DFT results

formula & symmetry & case & method & remark & result & experimental value \\
\hline
TlBr & Fm-3m, No. 225 & in the unit cell of TlCl & GGA-PBEsol & - & mean nearest-neighbour distance 3.160 Å; ⟨d⟩ from the Br site to its 6 NNs 3.160 Å & - \\
hexagonal LiO & - & - & GGA-PBE & - & theoretical minimum vertical gap between the valence and conduction bands 2.11 eV & optical gap = 3.0 eV (powder, 295 K, UV/Vis diffuse reflectance) \\
Ga2Al2SiO8 & Cm & - & r²SCAN & - & CBM effective mass 0.38 m_e & - \\
YCr4Al8 & I4/mmm & - & r²SCAN & - & enthalpy of formation -0.31 eV/atom & - \\
TaAl3B5 & P-3m1, No. 164 & - & GGA-PBE & - & net magnetization 0.00 μB per atom & - \\
HfTaV3W & P63mc & - & r²SCAN & - & mass per unit volume 12.04 g/cm³; cohesive energy 6.16 eV/atom; total DOS at the Fermi energy 0.92 per eV per atom & - \\
HgHfSe2 & R-3m, No. 166 & - & r2SCAN+rVV10 & - & net magnetization 0.00 μB per atom & - \\
hexagonal HfB2 & - & pressure: 10 GPa & AM05 & - & DOS within ~0.2 eV of EF 0.098 states/eV per atom & - \\
CsRbZrF6 & F-43m, No. 216 & - & r²SCAN & - & electronic part of the relative permittivity at the r²SCAN level 1.91 & - \\
Cs2CuHg2O4 & C2/c, No. 15 & double counting: following, kelvin: 600 & PBEsol+DMFT at 600 K, paramagnetic & - & largest long-lived local moment along one axis in paramagnetic DMFT 0.8 μ_B; maximum DMFT instantaneous local moment √⟨m_z²⟩ 0.92 μ_B & - \\
Si2N2O & Cmc2_1, No. 36 & - & WC & - & CBM effective mass 0.46 m_e & - \\
NaCa2ZrF8 & P4/mmm, No. 123 & - & r²SCAN & - & mass per unit volume 3.73 g/cm³; cohesive energy 5.35 eV/atom & - \\
BO2N & Pmm2 & sheet, 2 layers & SevenNet-0+D3(BJ) (machine-learned potential) & - & cleavage energy 0.03 J/m^2 & - \\
BePd2 & I4/mmm, No. 139 & - & GGA-PBEsol & - & theoretical band-gap energy 0.00 eV & - \\
CaTe3 & P4/mmm, No. 123 & - & r2SCAN+rVV10 & - & minimum plasma frequency over polarization directions 7.49 eV; planar-surface αs 14 %; localised surface plasmon Q factor (−ε1/ε2) for 633 nm light 8.95; reflectance at 633 nm 94 %; luminous transmittance in daylight (10 nm film) 74 %; reflectance difference between polarizations at 633 nm 4 points & - \\
NaCl-type BaSe & - & (001) plane strained biaxially by -2% & WC & - & theoretical band-gap energy 1.74 eV & unstrained BaSe (Fm-3m): band gap = 3.58 eV \\
MgZn2Te3 & I-4m2, No. 119 & - & vdW-DF-C09 & - & atomic volume 30.7 Å³ per atom & - \\
CaPd2P2 & I4/mmm & - & GGA-PBE & - & DOS within ~0.2 eV of EF 0.375 states/eV per atom & - \\
W2Mo2S5Se3 & Cm, No. 8 & 2D form, thickness of 2 layers & PET-MAD-S 1.6+D3(BJ) (machine-learned potential) & - & cleavage energy 0.51 J/m^2 & - \\
A15 V3Pt & Pm-3n, No. 223 & - & GGA-PBE & doubtful: it includes the strain energy of another functional's geometry & enthalpy of formation -0.43 eV/atom & - \\
Al2PAs & P-4m2, No. 115 & - & GGA-PBEsol & - & C33 117.8 GPa; C44 55.24 GPa; Poisson's ratio (Hill) 0.272; hardness (Vickers, empirical estimate) 6.447 GPa; longitudinal wave speed cL in a polycrystal 6.664 km s⁻¹; S-wave velocity of the polycrystalline material 3.730 km s⁻¹ & - \\
Ba5Nb4O15 & P-3m1 & - & HSE06 & - & theoretical band-gap energy 4.15 eV & band gap = 3.78 eV (powder, diffuse reflectance) \\
Sc2AlIn5 & I4/mmm, No. 139 & - & GGA-PBEsol & - & incompressibility 70 GPa & - \\
Zr2Nb3GaSn3 & P6_3/mcm, No. 193 & - & GGA-PBE & - & mass per unit volume 8.22 g/cm³; formation energy with respect to competing phases 59 meV atom⁻¹; cohesive energy 5.40 eV/atom; total DOS at the Fermi energy 0.66 per eV per atom & - \\
TaNbCl8 & C2 & - & r2SCAN+rVV10 & - & enthalpy of formation -1.63 eV/atom & - \\
BaI2·H2O & Pnma & - & r²SCAN & - & enthalpy of formation -1.61 eV/atom & formation enthalpy = -219.8 kcal/mol for BaI2(H2O) (298 K) \\
V3O5 & P-1, No. 2 & - & r2SCAN+U & - & mass per unit volume 4.69 g/cm³ & V3O5 (low-temperature phase, P2/c): density = 4.72 g/cm³ (298 K, calculated from X-ray cell) \\
LiAgTe2 & Pnma, No. 62 & - & HSE06 & - & theoretical band-gap energy 1.32 eV & - \\
Li2SiN2 & I4/mmm & - & GGA-PBEsol & - & enthalpy of formation -0.41 eV/atom & - \\
boehmite (HAlO2) & Cmc2_1, No. 36 & 2D form, thickness of 2 layers & MACE-MPA-0+D3(BJ) (machine-learned potential) & - & cleavage energy 1.09 J/m^2 & - \\
MnAlSi & Fdd2, No. 43 & - & r²SCAN & - & incompressibility 119 GPa & - \\
BiSiB3O8 & P2_1/c, No. 14 & window: 770 1250 & LDA & - & IR intensity of the strongest mode between 770 and 1250 cm⁻¹ 1249 km/mol per formula unit; summed intensity of all IR-active modes within 770–1250 cm⁻¹ per unit volume 82.92 km/mol per Å³; fraction of the full-spectrum IR intensity in the strongest line between 770 and 1250 cm⁻¹ 9 %; highest zone-centre vibrational wavenumber excluding the longitudinal-optical (LO) shift 1200 cm-1 & - \\